DFT results

Compound & Symmetry & Case & Theory & Remark & Result & observed \\
\hline
Cu2Sb-type dimanganese antimonide & - & - & HSE06+D3 & D3 may have made this false & a 4.314 Å; unit-cell parameter c 6.620 Å & a = 4.088 Å (tetragonal) \\
Al8P2As3Sb3 & Cm & - & r²SCAN & - & a 26.90 Å; unit-cell parameter b 4.110 Å; unit-cell parameter c 7.125 Å & - \\
Ni4Cu3In3 & P-3m1 & substitutional Au on the Cu site (Au_Cu) (6-fold site), substituted fraction x = 1/9 & r²SCAN & - & a 4.169 Å; unit-cell parameter c 10.05 Å; average bond length at the dopant site (6 nearest neighbors) 2.583 Å; atomic volume change ΔΩ/Ω_0 1.093 % & - \\
PbRuTeO6 & P312 & +1% biaxial strain in the (0001) plane & HSE & - & a 5.286 Å; unit-cell parameter c 5.360 Å; volumetric mass density 6.809 g/cm3; average nearest-neighbour interatomic distance 2.017 Å; minimum first-shell coordination distance d_min of Te 1.940 Å; distance from Te to its farthest first-shell neighbor 1.940 Å & - \\
spinel CoCr2O4 & Fd-3m & - & RPBE & - & a 8.443 Å & a = 8.319 Å (spinel) \\
tetragonal dimanganese boride & - & - & AM05 & - & a 5.005 Å; unit-cell parameter c 4.059 Å & a = 5.148, c = 4.208 Å (CuAl2 type, X-ray diffraction) \\
EuIr2Ge2 & Fmmm & - & GGA-PBEsol & - & a 5.852 Å; unit-cell parameter b 5.853 Å; unit-cell parameter c 10.44 Å; volumetric mass density 12.67 g/cm3; average nearest-neighbour interatomic distance 2.601 Å; mean bond length at the Eu site for 16-fold coordination 3.264 Å & - \\
RuAl2 & I4/mmm & Si substituting for Ru, 1 in 9 & r²SCAN & - & a 3.151 Å; unit-cell parameter c 8.399 Å; average bond length at the dopant site (14 nearest neighbors) 2.841 Å; atomic volume change ΔΩ/Ω_0 1.276 % & - \\
orthorhombic zinc germanium nitride & Pna2_1 & - & vdW-DF-cx & - & a 5.453 Å; unit-cell parameter b 6.424 Å; unit-cell parameter c 5.200 Å & a = 6.45, b = 5.462, c = 5.193 Å (ordered orthorhombic, wurtzite-derived, powder X-ray diffraction, on the paper's own axes) \\
ordered ZnS0.75Te0.25 & R3m & - & r²SCAN & - & a 3.943 Å; unit-cell parameter c 38.66 Å & - \\
ordered Ba0.75Ca0.25Se & Cmmm & - & HSE & - & a 9.163 Å; unit-cell parameter b 12.95 Å; unit-cell parameter c 4.581 Å & - \\
europium(II,III) sulfide (Eu3S4) & I-43d & - & vdW-DF2 & - & a 8.838 Å & a = 8.537 Å (Th3P4 type) \\
hexagonal-diamond germanium & P6_3/mmc & - & r²SCAN & - & a 3.997 Å; unit-cell parameter c 6.603 Å; volumetric mass density 5.281 g/cm3; average nearest-neighbour interatomic distance 2.452 Å; mean bond length at the Ge site for 4-fold coordination 2.457 Å & Ge (Fd-3m): density 5.36 g/cm³ (298 K); Ge (P63/mmc): a = 3.986, c = 6.577 Å (nanostructure, synchrotron X-ray diffraction) \\
CdHfO3 & R-3 & - & HSE & - & a 5.519 Å; unit-cell parameter c 14.99 Å; volumetric mass density 8.537 g/cm3; average nearest-neighbour interatomic distance 2.084 Å; minimum first-shell coordination distance d_min of Hf 2.043 Å; distance from Hf to its farthest first-shell neighbor 2.148 Å & - \\
ordered Sr0.5Ca0.5O2 & C2 & -1.5% (001) biaxial strain & r²SCAN & - & a 6.916 Å; unit-cell parameter b 3.685 Å; unit-cell parameter c 7.301 Å; volumetric mass density 3.865 g/cm3; average nearest-neighbour interatomic distance 1.813 Å; minimum first-shell coordination distance d_min of Sr 2.486 Å & - \\
Nb2Se & P4/nmm & - & r2SCAN+D3(BJ) & - & a 3.379 Å; unit-cell parameter c 9.827 Å; volumetric mass density 7.839 g/cm3; average nearest-neighbour interatomic distance 2.709 Å; mean interlayer spacing ⟨d⟩ 9.827 Å & - \\
InGa3TeSe3 & P1 & - & r2SCAN+D3(BJ) & - & a 3.907 Å; unit-cell parameter b 6.739 Å; unit-cell parameter c 16.95 Å & - \\
Sc5AgS8 & F-43m & - & r²SCAN & - & a 10.73 Å; volumetric mass density 3.168 g/cm3; average nearest-neighbour interatomic distance 2.497 Å & - \\
La4PdO7 & C2/m & -3% uniaxial strain parallel to [100] & r²SCAN & - & a 13.00 Å; unit-cell parameter b 4.105 Å; unit-cell parameter c 9.318 Å; volumetric mass density 6.972 g/cm3; average nearest-neighbour interatomic distance 2.236 Å; minimum first-shell coordination distance d_min of O 2.013 Å & La4PdO7 (C2/m): a = 13.469, b = 4.026, c = 9.448 Å (diffraction, on the paper's own axes) \\
LiInF3 & P-1 & - & GGA-PBEsol & - & a 4.993 Å; unit-cell parameter b 5.385 Å; unit-cell parameter c 6.593 Å; volumetric mass density 3.778 g/cm3; average nearest-neighbour interatomic distance 1.959 Å; minimum interatomic distance 1.860 Å & - \\
TlMgInI2Br4 & C2 & - & r²SCAN & - & a 7.178 Å; unit-cell parameter b 12.24 Å; unit-cell parameter c 7.448 Å; volumetric mass density 4.660 g/cm3; average nearest-neighbour interatomic distance 2.794 Å; ∠(a, c) of the conventional cell 93.03 degrees & - \\
Ga2AlN3 & I-4m2 & external pressure of 2.5 GPa & r²SCAN & - & a 3.143 Å; unit-cell parameter c 13.30 Å; volumetric mass density 5.268 g/cm3; average nearest-neighbour interatomic distance 1.913 Å; minimum first-shell coordination distance d_min of Al 1.887 Å; distance from Al to its farthest first-shell neighbor 1.887 Å & - \\
In6GaAs7 & I-4m2 & - & r²SCAN & - & a 4.275 Å; unit-cell parameter c 42.35 Å & - \\
PtCu3 & Pm-3m & - & GGA-PBEsol & - & a 3.669 Å & a = 3.717 Å (cubic) \\